Computed values

CsK4H5 (C2/m) was studied in HSE06 hybrid DFT, where its lattice constant a equals 13.67 Å, its lattice parameter b equals 4.106 Å, its cell length c equals 10.15 Å, its D_calc equals 1.966 g/cm³, its average nearest-neighbor distance equals 2.805 Å and its lattice angle β of the conventional cell equals 119.3 degrees. In the lab, BaMn2P2 (I4/mmm) shows a = 4.038, c = 13.065 Å (ThCr2Si2-type tetragonal, 300 K, powder XRD). Within r2SCAN meta-GGA, BaMn2P2 (#139) is found to have a lattice constant a of 4.036 Å and a cell length c of 13.070 Å.